Calculations on ordered In0.875Ga0.125P (F-43m) with r²SCAN+rVV10 yield a mean onsite force constant of the indium atoms of 149 N/m, a mean onsite force constant of the gallium atoms of 134 N/m and a mean onsite force constant of the phosphorus atoms of 172 N/m. Calculations on Bi3Cl4EuO4 (Pmm2) with r²SCAN+rVV10 yield a Bi–O nearest-neighbor distance of 2.26 Å, a Eu–O nearest-neighbor distance of 2.36 Å, a Eu–Cl nearest-neighbor distance of 2.92 Å and a Bi–Cl nearest-neighbor distance of 3.08 Å. With r²SCAN-L, we obtain for C6H9N3S2 (P21) (under biaxial strain of +2.4% in the (001) plane, other dimensions fixed) a calculated direct band gap of 2.137 eV. With r²SCAN+rVV10, we obtain for Fr4Sb2Se5 (Cm) a hull distance of 33 meV atom⁻¹, a ρ_calc of 5.20 g cm⁻³ and a formation energy per atom including spin-orbit coupling of -0.964 eV per atom. Calculations on Mn3O13P3 (P21/m) with r²SCAN+U yield a transport spin polarization of 100 %. Calculations on FeO6TeTl (P-31c) with r²SCAN+U yield an in-plane (ab) electron effective mass of 0.27 m_0 and a c-axis electron effective mass of 0.24 m_0. With DFT-HSE06, we obtain for MoNbTa2 (F-43m) a lowest zone-center optical phonon frequency (negative if imaginary) of 160.0 cm⁻¹. With DFT-HSE06, we obtain for CoIr4 (I4/m) a calculated band gap of 0.0 eV. With DFT-r2SCAN, we obtain for AlB2-type zirconium boride an average volume per atom of 10 Å³/atom. Experiment gives it a volume of 10.18 Å³/atom (diffraction). With r²SCANh, we obtain for Cs2HgSe8Sn3 (P212121) a calculated smallest direct band-gap energy E_g,dir of 2.13 eV. Experiment gives it a band gap of 1.96 eV (orthorhombic). Calculations on Au2GaTi (P4/mmm) with DFT-PBEsol (remark: without LO-TO splitting) yield an ω_max(Γ) of 230 cm⁻¹. Calculations on the 119Sn Mössbauer spectrum of Sr3Ag2Sn4 (C2/m) with DFT-r2SCAN yield a ⟨δ⟩ relative to CaSnO3 or SnO2 of 1.94 mm/s. With DFT-r2SCAN, we obtain for Fe2Pd2PtRh (Pmc21) a Fe 3d projected DOS at the Fermi level (states/eV per Fe atom) of 0.52, a Rh 4d projected DOS at the Fermi level (states/eV per Rh atom) of 0.48, a Pd 4d projected DOS at the Fermi level (states/eV per Pd atom) of 0.27 and a Pt 5d projected DOS at the Fermi level (states/eV per Pt atom) of 0.22. With r²SCAN+U+rVV10, we obtain for AgF2Ni (R-3m) a Ni–F nearest-neighbor distance of 1.99 Å and a distance between nearest silver atoms of 2.94 Å. With DFT-r2SCAN, we obtain for B2CaRhRu (I-4m2) a real relative permittivity (n² − k²) at 633 nm of 9.7 and an ε_2 at 633 nm of 12. Calculations on AuIr3Sn4Sr2 (P-4m2) with DFT-r2SCAN yield a real relative permittivity (n² − k²) at 633 nm of -4.3 and an ε_2 at 633 nm of 12.